Computed values

r²SCAN predicts that Eu2O2S (P-3m1) has a Bader volume averaged over Eu sites of 16.0 Å3, a Bader volume averaged over O sites of 14.4 Å3 and a Bader volume averaged over S sites of 27.2 Å3.

r2SCAN+rVV10 predicts that tetragonal In(101) on a cubic NiAl(110) substrate has a W_sep of 1.76 J/m^2, a smallest cross-interface atomic separation of 2.63 Å and a contact potential difference Φ(film) − Φ(substrate) of -0.847 eV.

r²SCAN predicts that La3MgZn4 (R-3m) has an elastic tensor component C11 of 84.3 GPa, an elastic tensor component C12 of 37.4 GPa, an elastic tensor component C13 of 31.4 GPa, an elastic tensor component C33 of 72.2 GPa, an elastic tensor component C44 of 19.9 GPa and an elastic tensor component C14 of -3.8 GPa.

r²SCAN gives monoclinic TaNbPt2Au8 (C2/m) an average Au-site bond length (12 nearest neighbors) of 2.909 Å.

r²SCAN gives YCuPH (P4/nmm) a Vzz at the Y nucleus of 4.56 ×10²¹ V/m², an electric field gradient asymmetry η at the yttrium nucleus of 0.00, a Vzz at the Cu nucleus of 0.29 ×10²¹ V/m², an electric field gradient asymmetry η at the copper nucleus of 0.00, a magnitude of e²qQ/h at the Cu site of 1.57 MHz and a max. NQR freq. (Cu) of 0.783 MHz.

MVS predicts that Ba2CoOsO6 (I4/mmm) (remark: not the ground state; doubtful) has a magnetic moment of 0.10 Bohr magnetons per atom.

GGA-PBEsol gives orthorhombic ZrRh6Au2 (Immm) an enthalpy of formation of -0.20 eV per atom.

r2SCAN+rVV10 gives CdMnIn4S8 (P-4) an E_hull of 60 meV/atom, an E_coh per atom of 3.65 eV per atom and a density of 4.19 g/cm^3.

r2SCAN+rVV10 gives rhombohedral CH3O3PPb (R-3) a Vzz at the Pb nucleus of -24.5 ×10²¹ V/m², an electric field gradient asymmetry η at the lead nucleus of 0.22, a Vzz at the C nucleus of -0.181 ×10²¹ V/m², an electric field gradient asymmetry η at the carbon nucleus of 0.79, a Vzz at the P nucleus of 1.30 ×10²¹ V/m² and an electric field gradient asymmetry η at the phosphorus nucleus of 0.57.

r²SCAN predicts that tetragonal NbAuAl2 (P4/mmm) ((100)-plane biaxial strain: -2%) has a lowest optical-branch frequency at the BZ center (negative for an imaginary mode) of 94.01 1/cm.

AM05 gives orthorhombic Ga2AlAsSb2 (Imm2) (remark: doubtful: it includes the strain energy of another functional's geometry) an enthalpy of formation of -0.19 eV per atom.

HSE predicts that Cs3LiPu2Br9 (P-3m1) has a theoretical band-gap energy of 0.00 eV.

r2SCAN with spin–orbit coupling predicts that Pt2CoAl (I4/mmm) has a Co orbital moment for magnetization along the c axis of 0.094 μB and an orbital magnetic moment of platinum with spins along the a axis of 0.020 μB.

r²SCAN gives the (001) surface of Sr2Mn3Bi2O2 (I4/mmm) (ending in Bi over 2 Mn) an E_vac − EF of 4.97 eV.

r2SCAN with spin–orbit coupling gives hole-type charge carriers in orthorhombic SrGeOSe2 (P212121) a peak thermoelectric power factor per relaxation time at 300 K of 3.4 ×10¹⁰ W/(m K² s), a peak thermoelectric power factor per relaxation time at 600 K of 7.0 ×10¹⁰ W/(m K² s) and a peak thermoelectric power factor per relaxation time at 900 K of 10 ×10¹⁰ W/(m K² s).

HSE gives the C(Si)-V(Si) complex in zinc-blende SiGe (compositionally ordered alloy) (remark: C_Si–v_Si(+2) can rearrange into a lower defect; C_Si–v_Si can rearrange into a lower defect; at or just beyond a band edge in HSE06) an ε(+/2+) − Ev of -0.07 eV and an Ec − ε(+/2+) of 1.16 eV.

HSE gives Y in place of Ni at the interface of NiSi(101) on Si(111) (1.95×10¹⁴ per cm²) (remark: another sort of site lies lower; a lone dopant may differ; an idealized interface; the same calculation in r2SCAN failed its lab check) an energy difference, interfacial interstitial minus principal interface site of -0.43 eV, an energy for Ni-site substitution in the second NiSi atomic layer with respect to the main interfacial site of 0.00 eV and a ΔE (substituting for Ni in bulk NiSi, relative to the main interface site) of 2.87 eV.

r²SCAN predicts that triclinic BaGa2GeS6 (P1) (600 K) has an a-axis phonon thermal conductivity κph of 0.54 W/(m·K), a lattice thermal conductivity along the b axis of 0.56 W/(m·K) and a κL,c of 0.53 W/(m·K).

r²SCAN predicts that orthorhombic Al2PSb (Pmc21) (under 4 GPa pressure) has a theoretical band-gap energy of 1.14 eV.

r2SCAN+rVV10 predicts that trigonal TaNb2Te2Se4 (P3m1) has a Vzz at the Ta nucleus of -19.9 ×10²¹ V/m², an electric field gradient asymmetry η at the tantalum nucleus of 0.00, a magnitude of e²qQ/h at the Ta site of 1524 MHz and a max. NQR freq. (Ta) of 327 MHz.

HSE gives trigonal NaMgInBr6 (P-31c) a theoretical minimum vertical gap between the valence and conduction bands of 3.87 eV and a bandgap calculated with spin–orbit coupling (SOC) of 3.79 eV.

r²SCAN gives cubic ScAgZn4 (F-43m) a CIELAB lightness of 82, a color coordinate a* of 9, a yellowness (b*) of 18 and a CIELAB chroma C* of 20.

r2SCAN+rVV10 predicts that the 119Sn Mössbauer parameters of tetragonal In4SnTe3 (I4/mcm) has an isomer shift (IS) at the Sn site relative to CaSnO3 or SnO2 of 3.54 mm/s and an electric field gradient asymmetry η at the tin nucleus of 0.00.

r²SCAN predicts that hexagonal Sc2MnCu3 (P63/mmc) has a highest spin moment in any atom-centred sphere of 3.55 μB and a ΔE (lowest non-altermagnetic order minus lowest altermagnetic order) of -109 meV per magnetic atom.

r²SCAN predicts that tetragonal Sc2Rh5GaB2 (P4/mbm) has a cell volume per atom of 13.1 A^3/atom. As measured, it has a volume of 13.06 Å³/atom (diffraction).

HSE predicts that B2 NiMn (Pm-3m) (+1.6% uniaxial strain along [110]) has a lowest optical-branch frequency at the BZ center (negative for an imaginary mode) of 244.4 1/cm.

r²SCAN predicts that monoclinic RaSrP6 (Cm) has a me* of 0.26 m0.

DD-RSH-CAM predicts that C4H12Br4FeN (F-43m) has a maximum spin magnetic moment on a single atom of 4.315 μB.

r2SCAN+rVV10 gives melt-quenched amorphous tin zinc gallium oxide (Sn0.38Zn0.34Ga0.28O1.52) (remark: a learned potential made the glass) a constant-volume specific heat (harmonic approximation, 100 K) of 0.187 J/g·K, a constant-volume specific heat (harmonic approximation, 150 K) of 0.276 J/g·K, a constant-volume specific heat (harmonic approximation, 200 K) of 0.344 J/g·K, a constant-volume specific heat (harmonic approximation, 250 K) of 0.395 J/g·K, a constant-volume specific heat (harmonic approximation, 300 K) of 0.432 J/g·K and a constant-volume specific heat (harmonic approximation, 400 K) of 0.480 J/g·K.

DFT-LDA predicts that the neutral point defect V(Ir) in cubic MnIrCoAl (F-43m) (supercell of 32 atoms) has an electronic density of states near the Fermi level (within about 0.4 eV) of 0.740 states/eV per atom, a spin polarization P close to the Fermi level of 64.87 %, a total spin magnetic moment of the cell of 29.39 μB and a maximum spin magnetic moment on a single atom of 2.897 μB.

r2SCAN+U gives trigonal LiCaUBr6 (P-31c) an energy separation to the next valence band of the same spin of 0.00 eV and an energy separation between the spin-up and spin-down valence-band maxima of 2.17 eV.

r²SCAN predicts that monoclinic Mo2S3 (P21/m) has a cell volume per atom of 16.7 A^3/atom. In the lab, Mo2S3 (P21/m) shows a volume of 16.48 Å³/atom (diffraction).